Simulation summary

r2SCAN meta-GGA run on yttrium aluminum vanadium sulfide (Y₃AlVS₇) (space group #173) finished: vibrational entropy at 50 K = 24 J/(mol K), vibrational entropy at 100 K = 92 J/(mol K), vibrational entropy at 200 K = 228 J/(mol K), vibrational entropy at 298 K = 329 J/(mol K), vibrational entropy at 600 K = 526 J/(mol K), vibrational entropy at 1000 K = 676 J/(mol K)
r2SCAN+rVV10 run on sodium lanthanum osmium iodide (NaLa₆OsI₁₂) (space group #148) finished: vibrational entropy at 50 K = 248 J/(mol K), vibrational entropy at 100 K = 510 J/(mol K), vibrational entropy at 200 K = 830 J/(mol K), vibrational entropy at 298 K = 1024 J/(mol K), vibrational entropy at 600 K = 1370 J/(mol K), vibrational entropy at 1000 K = 1624 J/(mol K)
r2SCAN meta-GGA run on BiGeSbO6 (space group P-31c) finished: vibrational entropy at 50 K = 15.3 J/(mol K), vibrational entropy at 100 K = 47.7 J/(mol K), vibrational entropy at 200 K = 115.2 J/(mol K), vibrational entropy at 298 K = 174.6 J/(mol K), vibrational entropy at 600 K = 307.8 J/(mol K), vibrational entropy at 1000 K = 416.7 J/(mol K)
r2SCAN+rVV10 run on CH3NH3AsO2·H2O (space group P21) finished: vibrational entropy at 50 K = 21 J/(mol K), vibrational entropy at 100 K = 60 J/(mol K), vibrational entropy at 200 K = 126 J/(mol K), vibrational entropy at 298 K = 179 J/(mol K), vibrational entropy at 600 K = 304 J/(mol K), vibrational entropy at 1000 K = 427 J/(mol K)
r2SCAN+U run on zinc nickel oxide (ZnNi₄O₅) (space group #12) finished: vibrational entropy at 50 K = 6 J/(mol K), vibrational entropy at 100 K = 36 J/(mol K), vibrational entropy at 200 K = 120 J/(mol K), vibrational entropy at 298 K = 194 J/(mol K), vibrational entropy at 600 K = 350 J/(mol K), vibrational entropy at 1000 K = 473 J/(mol K)
r2SCAN+rVV10 run on ordered Cd₀.₇₅Zn₀.₂₅Te (space group #215) finished: vibrational entropy at 50 K = 19.2 J/(mol K), vibrational entropy at 100 K = 42.0 J/(mol K), vibrational entropy at 200 K = 72.6 J/(mol K), vibrational entropy at 298 K = 91.8 J/(mol K), vibrational entropy at 600 K = 126.2 J/(mol K), vibrational entropy at 1000 K = 151.4 J/(mol K)
r2SCAN meta-GGA run on Na₃POS₃ (space group #36) finished: vibrational entropy at 50 K = 24.0 J/(mol K), vibrational entropy at 100 K = 76.0 J/(mol K), vibrational entropy at 200 K = 164.0 J/(mol K), vibrational entropy at 298 K = 228.0 J/(mol K), vibrational entropy at 600 K = 354.4 J/(mol K), vibrational entropy at 1000 K = 453.6 J/(mol K)
r2SCAN meta-GGA run on Ag2B2SeS3 (space group C2) finished: vibrational entropy at 50 K = 34.4 J/(mol K), vibrational entropy at 100 K = 81.6 J/(mol K), vibrational entropy at 200 K = 160.8 J/(mol K), vibrational entropy at 298 K = 221.6 J/(mol K), vibrational entropy at 600 K = 346.4 J/(mol K), vibrational entropy at 1000 K = 444.8 J/(mol K)
r2SCAN meta-GGA run on Cu₂MnGeS₄ (space group #121) finished: vibrational entropy at 50 K = 28.0 J/(mol K), vibrational entropy at 100 K = 80.8 J/(mol K), vibrational entropy at 200 K = 174.4 J/(mol K), vibrational entropy at 298 K = 243.2 J/(mol K), vibrational entropy at 600 K = 375.2 J/(mol K), vibrational entropy at 1000 K = 475.2 J/(mol K)
r2SCAN+rVV10 run on gallium sulfide (GaS) (space group #12) finished: vibrational entropy at 50 K = 5.8 J/(mol K), vibrational entropy at 100 K = 17.8 J/(mol K), vibrational entropy at 200 K = 40.4 J/(mol K), vibrational entropy at 298 K = 57.4 J/(mol K), vibrational entropy at 600 K = 90.4 J/(mol K), vibrational entropy at 1000 K = 115.4 J/(mol K); vs lab value: GaS (P63/mmc): standard entropy = 57.1 J/(mol K) (298 K, low-temperature calorimetry)
r2SCAN+U run on AgCoIrF6 (space group P-31c) finished: vibrational entropy at 50 K = 33.3 J/(mol K), vibrational entropy at 100 K = 84.6 J/(mol K), vibrational entropy at 200 K = 177.3 J/(mol K), vibrational entropy at 298 K = 248.4 J/(mol K), vibrational entropy at 600 K = 391.5 J/(mol K), vibrational entropy at 1000 K = 503.1 J/(mol K)
r2SCAN+U run on Ba₂NiTe₄O₁₀Cl₂ (space group #2) finished: vibrational entropy at 50 K = 63 J/(mol K), vibrational entropy at 100 K = 175 J/(mol K), vibrational entropy at 200 K = 365 J/(mol K), vibrational entropy at 298 K = 509 J/(mol K), vibrational entropy at 600 K = 806 J/(mol K), vibrational entropy at 1000 K = 1037 J/(mol K)
r2SCAN meta-GGA run on CaMgIn4S8 (space group R3m) finished: vibrational entropy at 50 K = 53 J/(mol K), vibrational entropy at 100 K = 148 J/(mol K), vibrational entropy at 200 K = 321 J/(mol K), vibrational entropy at 298 K = 442 J/(mol K), vibrational entropy at 600 K = 676 J/(mol K), vibrational entropy at 1000 K = 851 J/(mol K)
r2SCAN meta-GGA run on copper magnesium fluoride (Cu₂MgF₆) (space group #58) finished: vibrational entropy at 50 K = 13.5 J/(mol K), vibrational entropy at 100 K = 52.2 J/(mol K), vibrational entropy at 200 K = 137.7 J/(mol K), vibrational entropy at 298 K = 207.0 J/(mol K), vibrational entropy at 600 K = 349.2 J/(mol K), vibrational entropy at 1000 K = 460.8 J/(mol K)
r2SCAN+U run on Sr2CrOsO6 (space group R-3) finished: vibrational entropy at 50 K = 13 J/(mol K), vibrational entropy at 100 K = 55 J/(mol K), vibrational entropy at 200 K = 142 J/(mol K), vibrational entropy at 298 K = 214 J/(mol K), vibrational entropy at 600 K = 367 J/(mol K), vibrational entropy at 1000 K = 489 J/(mol K)
r2SCAN meta-GGA run on inverse spinel Zn2SnO4 (space group Imma) finished: vibrational entropy at 50 K = 8.4 J/(mol K), vibrational entropy at 100 K = 33.6 J/(mol K), vibrational entropy at 200 K = 91.0 J/(mol K), vibrational entropy at 298 K = 140.0 J/(mol K), vibrational entropy at 600 K = 247.1 J/(mol K), vibrational entropy at 1000 K = 332.5 J/(mol K)